## MnSb<sub>2</sub> (I4/mcm)
r2SCAN results
cell volume per atom: 22 Å³/atom

## Li<sub>6</sub>VO<sub>5</sub>Cl(111) (F-43m)
r2SCAN results
remark: may be polar
E<sub>surf</sub>: 0.8 J m-2

## Fe(AsF<sub>3</sub>)<sub>2</sub>(AsF<sub>6</sub>)<sub>2</sub> (P2<sub>1</sub>/c)
HSE06 results
computed smallest direct gap: 4.10 eV

## ordered In<sub>0.8</sub>Ga<sub>0.2</sub>P<sub>0.4</sub>Sb<sub>0.6</sub> (R3m)
TM results
remark: doubtful: it includes the strain energy of another functional's geometry
formation enthalpy: 0.0 eV per atom

## La<sub>2</sub>IrSi (P2<sub>1</sub>/m)
r2SCAN results
DOS at E<sub>F</sub>: 0.79 per eV per atom

## Hf<sub>2</sub>TaFe (P4/mmm)
r2SCAN results
imaginary part of the interband dielectric function at 0.5 eV: 66
imaginary part of the interband dielectric function at 0.75 eV: 51
imaginary part of the interband dielectric function at 1 eV: 35
imaginary part of the interband dielectric function at 1.25 eV: 34
imaginary part of the interband dielectric function at 1.5 eV: 29
imaginary part of the interband dielectric function at 2 eV: 20

## Rb3Mg2H7 (I4/mmm)
r2SCAN results
Bader volume averaged over Rb sites: 26.6 Å^3
Bader volume averaged over Mg sites: 6.3 Å^3
Bader volume averaged over H sites: 13.9 Å^3

## Cs<sub>2</sub>IrF<sub>6</sub> (P-3m1)
r2SCAN results
Néel temperature T<sub>N</sub>: 1.9 K
T<sub>MFA</sub>: 3.7 K
paramagnetic Curie–Weiss temperature: -2.2 K
magnon bandwidth: 2.1 meV
max. magnon speed: 1.2 km/s
slowest magnon speed: 0.48 km/s

## Sr3Ga3TaSi2O14 (P321)
r2SCAN0 results
cell volume per atom: 13 Å³/atom
experimental value: volume 13.15 Å³/atom (diffraction)

## ordered Zr<sub>0.5</sub>Hf<sub>0.5</sub>N (P-6m2)
LDA results
cell volume per atom: 11 Å³/atom

## MnSc<sub>2</sub>HfS<sub>6</sub> (R3)
r2SCAN + SOC results
magnetocrystalline anisotropy constant: -0.068 MJ/m³
magnetic anisotropy energy (MAE): -0.088 meV per magnetic atom

## BaAlF<sub>5</sub> (P2<sub>1</sub>/c)
r2SCAN results
modulus of elasticity in shear: 23.5 GPa
Young's modulus: 61.4 GPa
Poisson ratio: 0.30
crystal density: 4.54 g/cm^3
incompressibility K: 51.7 GPa
universal anisotropy: 0.31
experimental value: BaAlF5 (α, orthorhombic, P212121): density 4.53 g/cm³ (powder)

## ZrS<sub>3</sub> (Cmcm), N at the S position, site 8g at 0.2 0.91 0.25
r2SCAN+rVV10 with HSE06 band edges results
ZPL energy for hole capture by the -1 charge state: 1.09 eV
structural relaxation energy after a defect of charge -1 captures a hole: 0.40 eV
mean phonon energy ħω for hole capture at q = -1: 37 meV
Huang–Rhys factor S (lower bound, hole capture, q = -1): 10.9
classical activation energy for non-radiative capture of a hole by the defect with charge -1: 0.29 eV
PL peak position for radiative hole capture by the -1 charge state: 0.69 eV

## AgHS (Aem2), 2D form, 2 layers
MGGAC results
computed lowest direct bandgap: 2.400 eV

## KLiAgPS<sub>4</sub> (I-4)
r2SCAN results
modulus of the lithium nuclear quadrupole coupling e²Qq/h: 0.114 MHz
Li NQR frequency ν<sub>NQR</sub> (highest line): 0.057 MHz
EFG tensor eigenvalue V<sub>zz</sub> for Ag: 9.07 ×10²¹ V/m²
EFG asymmetry parameter η at the Ag site: 0.00
EFG tensor eigenvalue V<sub>zz</sub> for P: 0.27 ×10²¹ V/m²
EFG asymmetry parameter η at the P site: 0.00

## CdGeN<sub>2</sub> (I-4m2)
rev-vdW-DF2 results
computed band gap E<sub>g</sub>: 0.0 eV

## Ag<sub>2</sub>SnTeS<sub>2</sub> (Cmc2<sub>1</sub>), hole transport
HSE06 + SOC results
maximum PF/τ at room temperature: 8.3 ×10¹⁰ W/(m K² s)
maximum PF/τ at 600 K: 24 ×10¹⁰ W/(m K² s)
maximum PF/τ at 900 K: 38 ×10¹⁰ W/(m K² s)

## NaAlTe<sub>2</sub> (I4/mcm), Te-site vacancy
the study of a defect in DD-RSH-CAM (with r2SCAN+rVV10's lattice and size correction) results
donor level below the CBM (DD-RSH-CAM): 1.10 eV
ΔE between deepest V<sub>anion</sub> level and nearest band edge (DD-RSH-CAM): 1.10 eV

## HfMoSn<sub>2</sub>S<sub>8</sub> (C2/m), +0.75% biaxial strain in the (010) plane
optB88-vdW results
DOS within ~0.4 eV of E<sub>F</sub>: 0.465 states/eV per atom
strain energy E<sub>s</sub>: 0.652 meV/atom
average in-plane stress (tensile positive): 0.617 GPa

## Gd<sub>8</sub>Si<sub>4</sub>O<sub>19</sub>(100) (P2<sub>1</sub>)
r2SCAN results
VBM depth below vacuum: 3.5 eV

## ZnInGaSeS3 (P1)
r2SCAN + SOC results
Δ<sub>SO</sub>: 0.16 eV
valence-band spin-splitting energy: 4 meV
spin-splitting parameter α of the valence band: 0.14 eV Å
conduction band spin-splitting energy: 0.00 meV
spin-splitting strength α in the conduction band: 0.11 eV Å

## MoTlOCl4 (C2)
r2SCAN+rVV10 results
lowest q = 0 optical phonon frequency ν<sub>opt</sub> (minus sign if imaginary): 35.03 cm-1

## MgScZnIn(110) (F-43m), 12.0 Å film
r2SCAN results
work function Φ: 4.2 eV

## Hf<sub>3</sub>Nb<sub>2</sub>In<sub>3</sub> (Immm)
r2SCAN results
In 5p orbital occupancy per atom: 2.3
occupied In 5p band center relative to the Fermi level: -2.85 eV

## La<sub>2</sub>Rh<sub>3</sub>Cu (R-3m)
r2SCAN results
worst-axis resistivity scaling figure of merit ρ<sub>0</sub> × λ: 16.7 ×10⁻¹⁶ Ω m²

## hexagonal La<sub>2</sub>O<sub>3</sub>, La-site vacancy complexed with H in an interstitial position
HSE06 results
remark: the host may rearrange around v_La–H_i(0)
metastable (0/-) level relative to the valence band maximum: 1.98 eV
metastable (0/-) level's depth below the conduction band minimum: 3.32 eV

## monoclinic Pm<sub>2</sub>O<sub>3</sub>
r2SCAN results
B/G: 2.42
v<sub>l</sub>: 5.41 km/s
shear wave velocity: 2.79 km/s
average elastic wave velocity v<sub>m</sub>: 3.13 km/s
Debye temp.: 374 K
minimum phonon thermal conductivity: 0.99 W/mK

## Rb<sub>2</sub>HgSnBr<sub>6</sub> (R-3)
r2SCAN+rVV10 results
EFG tensor eigenvalue V<sub>zz</sub> for Br: 27.9 ×10²¹ V/m²
EFG asymmetry parameter η at the Br site: 0.02
modulus of the bromine nuclear quadrupole coupling e²Qq/h: 208 MHz
Br NQR frequency ν<sub>NQR</sub> (highest line): 104 MHz

## TmCd<sub>2</sub> (P6/mmm)
r2SCAN results
modulus of elasticity in shear: 36.3 GPa
Young's modulus: 91.9 GPa
Poisson ratio: 0.26
crystal density: 9.33 g/cm^3
incompressibility K: 63.1 GPa
universal anisotropy: 0.33

## CdZn<sub>2</sub>S<sub>3</sub> (I-4m2)
SCAN results
harmonic average of the effective mass of holes over crystal directions: 0.393 mₑ

## PbFeF<sub>5</sub> (C2/c)
r2SCAN+U results
largest magnetic moment from the spin density integrated over an atomic sphere: 4.04 μ_B
mean spin splitting ⟨ΔE<sub>s</sub>⟩ of the filled bands (topmost 1 eV): 0.091 eV
mean spin-splitting energy over the first 1 eV of the unoccupied bands: 0.005 eV
stabilization energy of the best altermagnetic state over the best competing magnetic state: 0.4 meV per magnetic atom

## Ba<sub>3</sub>Zn<sub>2</sub>(BO<sub>3</sub>)<sub>3</sub>F (Pnma)
r2SCAN results
electron effective mass m<sub>n</sub>* (density of states): 0.52 mₑ
N<sub>C</sub> (300 K): 9.5e+18 cm⁻³
energy difference between the first and second conduction bands: 0.24 eV
valence-band hole effective mass: 20 mₑ
hole DOS effective mass: 15 mₑ
300 K effective density of valence-band states N<sub>V</sub>: 1.4e+21 cm⁻³